Q: What does HSE06 give for monoclinic ordered Si2Se2.5S0.5 in C2/m, monoclinic (remark: doubtful: it includes the strain energy of another functional's geometry)?
A: The formation energy from the elements is -0.13 eV/atom.

Task: estimate the WC result for B3AlP2Sb2 in P3m1 (remark: doubtful: it includes the strain energy of another functional's geometry).
Answer: formation energy from the elements 0.13 eV/atom

Task: estimate the r²SCAN+D4 result for trigonal Cu2LuLi2Te4 in P-3m1, trigonal.
Answer: formation energy from the elements -0.85 eV/atom

Q: What does r²SCANh give for rhombohedral GaSc3O6 in R-3, rhombohedral?
A: The formation energy from the elements is -3.44 eV/atom.

Q: What does r2SCAN give for Cu3GaSe3 in Cm?
A: The formation energy from the elements is -0.33 eV/atom.

Q: What does r²SCAN+rVV10 give for rhombohedral K2MgC2O6 in R-3m, rhombohedral?
A: The formation energy from the elements is -2.11 eV/atom.

Task: estimate the LDA result for SrMgCo2Si2 in P-3m1.
Answer: formation energy from the elements -0.49 eV/atom

Task: estimate the r2SCAN result for orthorhombic FeTi3 in Immm, orthorhombic.
Answer: formation energy from the elements -0.08 eV/atom

Task: estimate the r2SCAN result for La2IrAuZn4 in Amm2.
Answer: formation energy from the elements -0.55 eV/atom

Q: What does r²SCAN+rVV10 give for monoclinic InBi2SbSTe5 in Pm, monoclinic (remark: doubtful: it includes the strain energy of another functional's geometry)?
A: The formation energy from the elements is -0.28 eV/atom.

Q: What does r2SCAN give for hexagonal Ru3Sc3CP2 in P-62m, hexagonal?
A: The formation energy from the elements is -0.93 eV/atom.

Experiment gives AlRh (Pm-3m) a formation enthalpy of -212.7 kJ/mol (powder, direct synthesis calorimetry).
Task: estimate the r2SCAN result for B2 AlRh in Pm-3m, cubic.
Answer: formation energy from the elements -1.17 eV/atom

Measurements on Nb2O5 (phase not stated) find a formation enthalpy of -1903.3 kJ/mol, or -2.8181 eV/atom.
Q: What does r2SCAN give for Nb2O5 in Pmmn (no spin)?
A: The formation energy from the elements is -2.88 eV/atom.

Task: estimate the r²SCAN+U result for orthorhombic FeCoSr2O6 in Cmmm, orthorhombic.
Answer: formation energy from the elements -2.06 eV/atom

Q: What does OFR2 give for rhombohedral Al4CoPtRh2 in R-3m, rhombohedral?
A: The formation energy from the elements is -0.90 eV/atom.

Task: estimate the r2SCAN result for Pb2Zn5S4Se3 in R3m.
Answer: formation energy from the elements -0.73 eV/atom

Task: estimate the r2SCAN result for ScPdAu in Cmcm.
Answer: formation energy from the elements -0.81 eV/atom

Task: estimate the LDA result for BaIn in Cmcm (remark: doubtful: it includes the strain energy of another functional's geometry).
Answer: formation energy from the elements -0.50 eV/atom

Q: What does PET-OMAD-S (machine-learned potential) give for hexagonal ordered Si0.5Ge0.5 in P-6m2, hexagonal?
A: The formation energy from the elements is 0.01 eV/atom.

Task: estimate the r2SCAN result for tetragonal AuCo3Sc4 in P4/mmm, tetragonal.
Answer: formation energy from the elements -0.45 eV/atom

Task: estimate the r²SCAN+U result for monoclinic PaFeRbO5 in C2/c, monoclinic.
Answer: formation energy from the elements -2.52 eV/atom

Q: What does r²SCAN+rVV10 give for trigonal CdCs3Ge2Br9 in P-3m1, trigonal?
A: The formation energy from the elements is -1.31 eV/atom.

Q: What does GAM give for Ti2BiSb3 in Fmm2?
A: The formation energy from the elements is -0.17 eV/atom.

Task: estimate the r²SCAN+rVV10 result for monoclinic Cu2Se2H in C2/m, monoclinic.
Answer: formation energy from the elements -0.12 eV/atom

Q: What does HSE06 give for tetragonal Bi2NiLa in P4/nmm, tetragonal (remark: doubtful: it includes the strain energy of another functional's geometry)?
A: The formation energy from the elements is -0.69 eV/atom.

Task: estimate the LDA result for orthorhombic ordered AlP0.5As0.5 in Pca21, orthorhombic (remark: doubtful: it includes the strain energy of another functional's geometry).
Answer: formation energy from the elements -0.40 eV/atom

Task: estimate the r²SCAN+rVV10 result for orthorhombic ScBiO4 in Cmmm, orthorhombic.
Answer: formation energy from the elements -2.20 eV/atom

Q: What does r²SCAN+U give for CsCe2Cl6 in P-31m?
A: The formation energy from the elements is -2.52 eV/atom.

Q: What does r²SCAN+rVV10 give for monoclinic CdSbS2Br in C2/m, monoclinic?
A: The formation energy from the elements is -0.65 eV/atom.

Q: What does r2SCAN give for Nb2Au in P4/nmm?
A: The formation energy from the elements is -0.14 eV/atom.

Q: What does r2SCAN give for orthorhombic RhCoLa2 in Amm2, orthorhombic?
A: The formation energy from the elements is -0.33 eV/atom.

Task: estimate the r2SCAN result for orthorhombic GaAg3Sr4 in Pmm2, orthorhombic.
Answer: formation energy from the elements -0.32 eV/atom